With HSE06, we obtain for SrPdAuSi$_2$ (strontium palladium gold silicide) in I-4m2 a mean atomic volume of 19 Å³/atom.
Calculations on ZrNbHgC (zirconium niobium mercury carbide) in P-3m1 with r2SCAN yield a mean atomic volume of 17 Å³/atom.
Calculations on TlAgS in Pnma with HSE06+D3 yield a formation energy of -0.2 eV per atom. In experiments on it, the formation enthalpy is -72.91 kJ/mol, or -0.2519 eV/atom (298 K, EMF).
Calculations on Br$_6$Li$_2$Po in P-31m with r²SCAN+rVV10 yield an energy separation between the two highest valence bands of 0.13 eV.
Calculations on LuSbSe in I4/mmm with PBEsol (remark: without LO-TO splitting) yield a highest-frequency Γ mode without LO–TO splitting of 169 cm⁻¹.
Calculations on ZnGaAlSe$_4$ (zinc gallium aluminum selenide) in I-4 with r2SCAN (remark: signs depend on the cell's orientation) yield an electronic contribution to the Pockels coefficient r$_{63}$ of -2.59 pm/V, an electronic contribution to the Pockels coefficient r$_{41}$ of -2.53 pm/V, an electronic contribution to the Pockels coefficient r$_{51}$ of 0.34 pm/V and an electronic contribution to the Pockels coefficient r$_{13}$ of 0.35 pm/V.
Calculations on CaMg$_{14}$Ti intermetallic in Pm with r2SCAN yield an average Bader volume of Ca of 15.6 Å³, an average Bader volume of Mg of 22.6 Å³ and an average Bader volume of Ti of 41.3 Å³.
Calculations on CaMgSc4S8 in R3m with r2SCAN yield an in-plane (ab) hole effective mass of 3.3 m_e and a hole effective mass along the c axis of 8.2 m_e.
With r2SCAN, we obtain for Hf$_6$CrGa$_2$ intermetallic in P-62m a number of electrons in occupied 4p states per Ga atom of 2.5 and an occupied Ga 4p band center relative to the Fermi level of -2.32 eV.
With r2SCAN, we obtain for LaGa$_2$Sn$_2$ intermetallic in Cmcm a calculated E$_g$ of 0.0 eV.
Calculations on Ca$_3$Ni$_2$Si$_4$ (calcium nickel silicide) in C2/m with r2SCAN yield an average imaginary part of the interband relative permittivity (800–2500 nm) of 26.
Calculations on Pt$_3$Rh$_2$Al intermetallic in Cmmm with vdW-DF-cx yield a density of states within about 0.4 eV of the Fermi energy of 1.114 states/eV per atom.
With r2SCAN, we obtain for alpha-O$_7$Si$_2$Y$_2$ ([001] axis strained uniaxially by +0.5%) a lowest zone-centre optic mode frequency (negative when imaginary) of 54.06 cm⁻¹, a mean high-frequency relative permittivity of 3.284 and an isotropically averaged refractive index n(λ → ∞) of 1.812. Measurements on unstrained O7Si2Y2 (phase not stated) find a refractive index of 1.738 (at 589 nm, middle principal value).
Calculations on Sr$_2$Zn$_{15}$Al$_2$ intermetallic in R-3m with r2SCAN yield an ε$_1$ at 633 nm of -12 and an imaginary part of the dielectric constant at a wavelength of 633 nm of 44.
With r²SCAN+rVV10 shifted to the HSE06 gap, we obtain for YCuSnSe$_3$ (yttrium copper tin selenide) in P2$_1$/m a long-wavelength refractive index of 3.14, a clamped-ion dielectric permittivity ε(∞) of 9.85, a refractive index n (λ = 589 nm) of 3.71, an optical anisotropy Δn in the long-wavelength limit of 0.245, a birefringence value (Δn) at λ = 589 nm of 0.612 and an optical absorption edge at 1 μm⁻¹ (direct transitions only) of 2.15 eV.
Calculations on BaCu$_2$GeS$_4$ in P3$_1$21 (+1.6% (0001) biaxial strain) with PBEsol yield a lowest zone-centre optic mode frequency (negative when imaginary) of 46.29 cm⁻¹.
With r²SCAN+rVV10, we obtain for the TmNiSb(110) (F-43m)/La$_2$O$_2$Te(103) (I4/mmm) interface a work of separation W$_{sep}$ of 1.01 J/m², a shortest film–substrate distance of 2.16 Å and an interface dipole of 0.75 eV.
With r²SCAN+rVV10, we obtain for C$_{14}$H$_{12}$CoN$_4$O$_2$ in C2/c a second-order elastic constant C$_{46}$ of 0.4 GPa.
With HSE06, we obtain for Sc$_3$CoAl$_3$Sn$_2$ intermetallic in P-62m a calculated E$_g$ of 0.0 eV.
Calculations on Mn$_4$As$_3$ (manganese arsenide) in C2/m with r2SCAN yield a relative change in magnetic moment per unit volumetric strain, (dM/M)/(dV/V) of 0.59 and a bulk modulus of 65.3 GPa.
With r2SCAN, we obtain for CaO$_5$Te$_2$ in Pbcn an electric field gradient V$_{zz}$ at Ca of -0.80 ×10²¹ V/m², an asymmetry parameter η of the Ca EFG tensor of 0.43, a magnitude of the Ca quadrupole coupling constant of 0.787 MHz, a position of the highest-frequency peak in the calcium NQR spectrum of 0.166 MHz, an electric field gradient V$_{zz}$ at Te of -49.2 ×10²¹ V/m² and an asymmetry parameter η of the Te EFG tensor of 0.61.
Calculations on Pd$_5$AgBi$_2$ intermetallic in I4/mmm with r2SCAN yield a nearest-neighbour Pd–Bi distance of 2.80 Å, a distance between nearest palladium atoms of 2.80 Å and a nearest-neighbour Pd–Ag distance of 2.86 Å.
With r²SCAN+rVV10, we obtain for TiNb$_4$Te$_8$ (titanium niobium telluride) in P6$_3$/mmc an absolute value of the spin moment μ$_S$ at the Ti site (SOC included) of 0.85 μB.
With r2SCAN, we obtain for Ba$_3$SrSn$_4$O$_{12}$ (barium strontium tin oxide) in Pmmm a m$_h$* (∥ a) of 1.8 m_e, a hole effective mass along [010] of 2.3 m_e and a hole effective mass along the c axis of 2.5 m_e.
With r²SCAN+U, we obtain for Zn$_2$WMoO$_6$ (zinc tungsten molybdenum oxide) in P2$_1$/c an electron band mass of 1.20 m_e.
With r2SCAN, we obtain for Nb$_2$Si (niobium silicide) in Pnma (remark: metallic, and in good metals electrons carry most of the heat) a Pugh's ratio B/G of 1.76, a speed of longitudinal sound waves of 6.94 km/s, a speed of sound (transverse waves) of 3.94 km/s, an average speed of sound of 4.39 km/s, a Debye temperature of 513 K and a κ$_{ph}$,min of 1.3 W/m·K.
With r2SCAN, we obtain for AgAuBInS$_4$ in I-4 a directional harmonic mean hole mass ⟨1/m$_h$*⟩⁻¹ of 0.759 m_e.
Calculations on interstitial H in TiGeO4 in Cmmm with DD-RSH-CAM (remark: further charges may be stable) yield a (+1/0) defect level above the top of the valence band of 3.52 eV.
Calculations on Bi$_4$Ta$_3$O$_{14}$ (bismuth tantalum oxide) in C2/c with r2SCAN yield a density of states at the Fermi level with spin-orbit coupling of 0.26 per eV per atom.
With MACE-MPA-0 (machine-learned potential), we obtain for AgCuGa$_4$ intermetallic in P4/mmm a second-order elastic constant C$_{44}$ of 21.16 GPa, a Poisson's ratio ν$_H$ in the Hill approximation of 0.382, a longitudinal acoustic velocity (polycrystalline average) of 3.476 km/s, a polycrystalline transverse sound velocity of 1.518 km/s and a Debye temperature derived from elastic moduli of 193.4 K.
With r²SCAN+rVV10 shifted to the HSE06 gap, we obtain for SnGeTe2 in R3m a long-wavelength refractive index of 4.38, a clamped-ion dielectric permittivity ε(∞) of 19.2, a refractive index n (λ = 589 nm) of 5.62, an optical anisotropy Δn in the long-wavelength limit of 0.053, a birefringence value (Δn) at λ = 589 nm of 0.873 and an optical absorption edge at 1 μm⁻¹ (direct transitions only) of 1.33 eV.
With HSE06, we obtain for Ag$_2$F$_6$Ge in P2$_1$/c a calculated minimum direct band gap of 4.28 eV, a bandgap calculated with spin–orbit coupling (SOC) of 4.11 eV and a calculated smallest direct gap including spin–orbit coupling (SOC) of 4.16 eV.